First-principles data

DFT-LDA run on trigonal Rh3NiGa2 (space group P-3m1, #164) (remark: doubtful: it includes the strain energy of another functional's geometry) finished: E_f = -0.48 eV per atom
r²SCAN run on Y3Ag4 (space group I4/mmm) finished: interstitial electron count per f.u. = 0.21
HSE06 with spin–orbit coupling run on orthorhombic Cd3ZnO4 (space group Pmn2_1, #31) finished: σa/τ (undoped, 900 K) = 0.0028 ×10¹⁸ per Ω m s, undoped electrical conductivity over relaxation time along the b axis at 900 K = 0.0029 ×10¹⁸ per Ω m s, intrinsic electrical conductivity in the c direction divided by the relaxation time at 900 K = 0.0027 ×10¹⁸ per Ω m s
r²SCAN run on cubic CuInGa (space group F-43m, #216) finished: imaginary part of the interband dielectric function at 3 eV = 7.0, imaginary part of the interband dielectric function at 5 eV = 5.0
r²SCAN run on hexagonal CaAuAs (space group P6_3/mmc, #194) finished: mean atomic volume = 22.4 A^3/atom
r²SCAN run on monoclinic FePd3Pt2 (space group P2_1/m, #11) finished: magnitude of the Fe spin magnetic moment with spin-orbit coupling = 3.46 μ_B, magnitude of the Pd spin magnetic moment with spin-orbit coupling = 0.29 μ_B, magnitude of the Pt spin magnetic moment with spin-orbit coupling = 0.30 μ_B, net spin magnetisation including spin-orbit coupling = 4.80 μB per formula unit
r²SCAN run on triclinic NaMoRe2O6 (space group P-1, #2) finished: mean atomic volume = 11.7 A^3/atom
EAM (force field) run on monoclinic CoFe (space group C2/m, #12), -1.5% biaxial strain in the (001) plane finished: mean atomic volume = 11.2 A^3/atom; vs lab value: unstrained CoFe (Pm-3m): volume = 11.66 Å³/atom (diffraction)
r²SCAN+rVV10 run on C12H12Br2N4O3 (space group P21) finished: n(N 2p) per atom summed over filled states = 3.5, occupied N 2p band center relative to the valence band maximum = -5.27 eV, n(Br 4p) per atom summed over filled states = 5.0, occupied Br 4p band center relative to the valence band maximum = -2.89 eV
r²SCAN with HSE06 band edges run on orthorhombic TlVO(SO4)2 (space group P2_12_12_1, #19), Ti substituting for vanadium, in the growth that favours it most (remark: further charges may be stable) finished: E_form (EF at midgap) = 1.20 eV
HSE06+BSE run on LuInCl6 (space group C2) (remark: doubtful) finished: binding energy Eb of the lowest-energy direct exciton = 1.213 eV, excitation energy of the lowest-lying bright excitonic state = 4.178 eV, 589 nm refractive index with excitonic contributions included = 1.900
HSE06 with spin–orbit coupling run on monoclinic HgCdTe2 (space group Cm, #8) finished: undoped Seebeck coefficient at 300 K in the density-of-states scattering model = -746 uV/K, undoped Seebeck coefficient at 600 K in the density-of-states scattering model = -360 uV/K, undoped Seebeck coefficient at 900 K in the density-of-states scattering model = -235 uV/K
HSE run on orthorhombic Cs2TiTe3 (space group Cmcm, #63) finished: calculated smallest valence-to-conduction band separation at the same k-point = 1.16 eV, calculated Eg (with SOC) = 1.11 eV, calculated minimum direct band gap with spin-orbit coupling = 1.11 eV
r²SCAN with spin–orbit coupling run on trigonal Li2CeP2 (space group P-3m1, #164) (remark: The undoped crystal's own electrons and holes change the coefficient by 10 μV/K or more up to 10¹⁸ per cm³ at 600 K and up to 10¹⁹ at 900 K, and the second set's often at heavier doping and lower temperature too. Those values hang on the gap, and on giving electrons and holes the same relaxation time. r2SCAN usually makes a gap too narrow. HSE06 gives these bands a gap of 1.36 eV) finished: intrinsic Seebeck coefficient along the a axis at 600 K = 779 uV/K, intrinsic Seebeck coefficient along the a axis at 900 K = 553 uV/K, Sc (undoped, 600 K) = 812 uV/K, Sc (undoped, 900 K) = 579 uV/K
r²SCAN run on FeB-type titanium monosilicide, at 600 K finished: median mean free path (MFP) of heat-conducting phonons = 22 nm, median speed of heat-carrying phonons = 4.2 km/s, κ-weighted median phonon relaxation time = 5.4 ps
r²SCAN+rVV10 run on rhombohedral CaLaNi2 (space group R3m, #160) finished: calculated band gap of the monolayer = 0.00 eV